We ran DFT (r2SCAN) on PdNa2H6 (Fm-3m) and found that its calculated minimum direct energy gap is 4.03 eV.
When NaK5P2 (P-6m2) is calculated with r2SCAN+rVV10, the calculated minimum direct energy gap is 0.67 eV.
When MgBe2Cl6 (P-1) is calculated with r2SCAN+rVV10, the calculated minimum direct energy gap is 5.98 eV.
We ran hybrid DFT (HSE06) on HgCuSeBr (Pmma) and found that its calculated minimum direct energy gap is 1.81 eV.
We ran r2SCAN+U+rVV10 on Fe3Rb4Cl12 (I4/mmm) and found that its calculated minimum direct energy gap is 1.32 eV.
Measurements on GeSe (Pnma) find a smallest direct gap of 1.15 eV (single crystal, room-temperature absorption). We ran hybrid DFT (HSE06) on GeSe (Cmc21) and found that its calculated minimum direct energy gap is 0.97 eV.
When Al3PS3 (Cm) is calculated with hybrid DFT (HSE06), the calculated minimum direct energy gap is 2.78 eV.
We ran r2SCAN+U on Li4Mn5O12 (C2) and found that its calculated minimum direct energy gap is 1.04 eV.
When Au2Rb3Br (I4/mmm) is calculated with hybrid DFT (HSE06), the calculated minimum direct energy gap is 3.20 eV.
When MgB2H8 (I-4m2) is calculated with hybrid DFT (HSE06), the calculated minimum direct energy gap is 7.73 eV.
We ran hybrid DFT (HSE06) on AgHg2InS4 (Cm) and found that its calculated minimum direct energy gap is 0.67 eV.
When BaThO3 (Cmcm) is calculated with hybrid DFT (HSE06), the calculated minimum direct energy gap is 4.92 eV.